First-principles data

compound, symmetry, case, theory, remark, result, expt.
SnRh4B2, "I4/mcm, tetragonal", element: Sn, "PET-MAD, harmonic, on a structure that the potential relaxed and DFT didn't", -, "ω_upper/ω_lower of the lowest phonon gap (MLIP, 1 if none) 1.34; ZPE (MLIP) 48.3 meV/atom; vibrational entropy at 298 K by a learned potential 185.5 J/(mol K); centroid of the Sn partial VDOS from a machine-learned force field (MLFF) 170 cm-1; mean force constant ⟨F⟩ of tin calculated with a machine-learning interatomic potential 237 N/m; single-axis rms vibrational amplitude of tin at 0 K with a machine learning interatomic potential 0.0328 Å", -
SnGeO4, I41/a, -, PBEsol, -, lowest Γ-point phonon frequency excluding acoustic modes (imaginary reported as negative) 111.9 cm-1; orientation-averaged linear thermal expansion coefficient αL(300 K) 6.718 ×10⁻⁶ K⁻¹; average Grüneisen parameter at 300 K 1.246; Cp at 300 K 110.88 J/(mol K); S(298.15 K) 106.02 J/(mol K), -
rock-salt NbC, Fm-3m, at 2.5 GPa, PBEsol, -, orientation-averaged linear thermal expansion coefficient αL(300 K) 5.350 ×10⁻⁶ K⁻¹; average Grüneisen parameter at 300 K 1.899; Cp at 300 K 37.28 J/(mol K); S(298.15 K) 34.64 J/(mol K), "NbC (Fm-3m) at ambient pressure: heat capacity = 8.92 cal/(mol K) (298 K), standard entropy = 37.26 J/(mol K) (298 K); NbC (NaCl type, Fm-3m) at ambient pressure: linear thermal expansion coefficient = 7.02 10⁻⁶/K (273 to 1273 K)"
PbCs2F4, "Aea2, orthorhombic", -, "a learned potential, harmonic, on a structure that the potential relaxed and DFT didn't", -, "ω_upper/ω_lower of the lowest phonon gap (MLIP, 1 if none) 1; ZPE (MLIP) 24.0 meV/atom; vibrational entropy at 298 K by a learned potential 307.3 J/(mol K)", -
Zn2Pd3Sr, "P6/mmm, hexagonal", at: L, "r2SCAN, harmonic", -, "upper-to-lower edge frequency ratio of the lowest phonon band gap (r2SCAN, 1 if no gap) 1.06; zero-point energy (ZPE) calculated with r2SCAN 24.8 meV/atom; lattice vibrational entropy (r2SCAN, T = 298 K) 232.8 J/(mol K); lowest phonon frequency at the L point (r2SCAN, negative values indicate imaginary modes) 35 cm-1", -
RhRuMgSb, "P4/nmm, tetragonal", element: Sb, "PBEsol, harmonic, at constant volume", -, harmonic lattice specific heat at 298 K computed with the PBEsol functional 92.4 J/(mol K), -
PtYSb, "F-43m, cubic", -, PBEsol, -, lowest Γ-point phonon frequency excluding acoustic modes (imaginary reported as negative) 132.3 cm-1; orientation-averaged linear thermal expansion coefficient αL(300 K) 9.508 ×10⁻⁶ K⁻¹; average Grüneisen parameter at 300 K 1.833; Cp at 300 K 73.20 J/(mol K); S(298.15 K) 115.35 J/(mol K), -
TaVN2, P-6m2, -, PET-OMAD-S (machine-learned potential), -, lowest Γ-point phonon frequency excluding acoustic modes (imaginary reported as negative) 213.6 cm-1; orientation-averaged linear thermal expansion coefficient αL(300 K) 5.362 ×10⁻⁶ K⁻¹; α⊥c(300 K) 4.695 ×10⁻⁶ K⁻¹; αc at 300 K 6.696 ×10⁻⁶ K⁻¹; average Grüneisen parameter at 300 K 1.580; Cp at 300 K 73.36 J/(mol K), -
HfBa2S4, "I4/mmm, tetragonal", -, "r2SCAN+rVV10, harmonic", -, "upper-to-lower edge frequency ratio of the lowest phonon band gap (r2SCAN, 1 if no gap) 1.17; zero-point energy (ZPE) calculated with r2SCAN 29.2 meV/atom; lattice vibrational entropy (r2SCAN, T = 298 K) 266.0 J/(mol K); Cv (r2SCAN, harmonic, T = 298 K) 163.8 J/(mol K)", -
Al3Cu, "Cmmm, orthorhombic", -, PBEsol, -, lowest Γ-point phonon frequency excluding acoustic modes (imaginary reported as negative) 95.47 cm-1; orientation-averaged linear thermal expansion coefficient αL(300 K) 19.97 ×10⁻⁶ K⁻¹; average Grüneisen parameter at 300 K 2.312; Cp at 300 K 95.92 J/(mol K); S(298.15 K) 120.52 J/(mol K), -
YKSi, "P4/nmm, tetragonal", temperature: 300, "PET-OMAD, anharmonic (SCPH), at 300 K, on a structure that the potential relaxed and DFT didn't", -, mean atomic volume at 300 K by SCPH with a machine-learned force field (MLFF) 33.88 Å^3/atom; vibrational entropy at 300 K by SCPH in a learned potential 118.5 J/(mol K), -
Be3CdTe4, "I-42m, tetragonal", -, "PET-MAD, harmonic (on a structure that the potential relaxed and DFT didn't)", -, "ω_upper/ω_lower of the lowest phonon gap (MLIP, 1 if none) 1.91; ZPE (MLIP) 41.0 meV/atom; vibrational entropy at 298 K by a learned potential 255.2 J/(mol K); harmonic phonon heat capacity at 298 K calculated with a machine-learned potential 176.0 J/(mol K)", -
FeCuSmBaO5, "P4mm, tetragonal", -, "PBEsol, harmonic", -, "vibrational contribution to the entropy at T = 298 K from DFT-PBEsol 216.9 J/(mol K); lowest phonon frequency at cell-doubling q-points (PBEsol, negative if imaginary) 54 cm-1; PBEsol maximum zone-center phonon frequency without the nonanalytic term 591 cm-1; average phonon frequency (PBEsol) 277 cm-1; E_ZPE from PBEsol phonons 51.5 meV/atom; PBEsol first phonon gap edge ratio (upper/lower, 1 if gapless) 1", -
MgCu2S2, "P-3m1, trigonal", -, "PBEsol, harmonic, at constant volume", -, harmonic lattice specific heat at 298 K computed with the PBEsol functional 116.0 J/(mol K), -
antifluorite K2O, Fm-3m, -, PET-OMAD-S (machine-learned potential), -, orientation-averaged linear thermal expansion coefficient αL(300 K) 39.24 ×10⁻⁶ K⁻¹; average Grüneisen parameter at 300 K 2.025; Cp at 300 K 76.11 J/(mol K); S(298.15 K) 106.17 J/(mol K), "heat capacity = 77.4 J/(mol K) (298.15 K), standard entropy = 94.14 J/(mol K) (298 K)"
CdBa3ON2, "P4/mmm, tetragonal", -, "a learned potential, harmonic, on a structure that the potential relaxed and DFT didn't", -, "ω_upper/ω_lower of the lowest phonon gap (MLIP, 1 if none) 1.22; ZPE (MLIP) 34.5 meV/atom; vibrational entropy at 298 K by a learned potential 246.4 J/(mol K)", -
cubic SrF2, Fm-3m, at 3 GPa, PET-OMAD-S (machine-learned potential), -, lowest Γ-point phonon frequency excluding acoustic modes (imaginary reported as negative) 233.2 cm-1; orientation-averaged linear thermal expansion coefficient αL(300 K) 14.86 ×10⁻⁶ K⁻¹; average Grüneisen parameter at 300 K 1.537; Cp at 300 K 68.67 J/(mol K); S(298.15 K) 78.63 J/(mol K), "SrF2 (CaF2 structure, Fm-3m) at ambient pressure: Grüneisen parameter = 1.62 (thermodynamic); SrF2 (Fm-3m) at ambient pressure: linear thermal expansion coefficient = 19 10⁻⁶/K (295 K), heat capacity = 69.9 J/(mol K) (polycrystal, cast), standard entropy = 82.1 J/(mol K) (298 K)"
KH, "Fm-3m, cubic", -, PBE, doubtful, orientation-averaged linear thermal expansion coefficient αL(300 K) 37.29 ×10⁻⁶ K⁻¹; average Grüneisen parameter at 300 K 1.164; Cp at 300 K 39.52 J/(mol K); S(298.15 K) 51.04 J/(mol K), "linear thermal expansion coefficient = 36 10⁻⁶/K (300 to 673 K), heat capacity = 38 J/(mol K) (298 K)"
CaO, -, -, LDA, -, orientation-averaged linear thermal expansion coefficient αL(300 K) 10.63 ×10⁻⁶ K⁻¹; average Grüneisen parameter at 300 K 1.567; Cp at 300 K 42.20 J/(mol K); S(298.15 K) 38.36 J/(mol K), "linear thermal expansion coefficient = 13.8 10⁻⁶/K (cubic, 293 to 1273 K), Grüneisen parameter = 1.31, heat capacity = 42.2 J/(mol K) (291 K), standard entropy = 39.75 J/(mol K)"
CaGeO3, "R-3c, rhombohedral", -, "PBEsol, harmonic, at constant volume", -, harmonic lattice specific heat at 298 K computed with the PBEsol functional 97.0 J/(mol K), -
CuYAs2, "P4/nmm, tetragonal", -, PBEsol, -, lowest Γ-point phonon frequency excluding acoustic modes (imaginary reported as negative) 78.64 cm-1; orientation-averaged linear thermal expansion coefficient αL(300 K) 13.71 ×10⁻⁶ K⁻¹; average Grüneisen parameter at 300 K 1.856; Cp at 300 K 98.04 J/(mol K); S(298.15 K) 141.16 J/(mol K), -
Al4Si7P5, "P-4m2, tetragonal", -, "PBEsol, quasi-harmonic to first order, at constant pressure, with the electrons' part, if any", -, Cp at 300 K (PBEsol) 331 J/(mol K), -
Pd3Cu, "Pm-3m, cubic", -, PET-OMAD-S (machine-learned potential), -, orientation-averaged linear thermal expansion coefficient αL(300 K) 12.39 ×10⁻⁶ K⁻¹; average Grüneisen parameter at 300 K 2.343; Cp at 300 K 97.44 J/(mol K); S(298.15 K) 137.92 J/(mol K), -
wurtzite SiGe, "P63mc, hexagonal", -, PBEsol, -, lowest Γ-point phonon frequency excluding acoustic modes (imaginary reported as negative) 69.71 cm-1; orientation-averaged linear thermal expansion coefficient αL(300 K) 3.846 ×10⁻⁶ K⁻¹; α⊥c(300 K) 3.633 ×10⁻⁶ K⁻¹; αc at 300 K 4.271 ×10⁻⁶ K⁻¹; average Grüneisen parameter at 300 K 0.554; Cp at 300 K 43.18 J/(mol K), -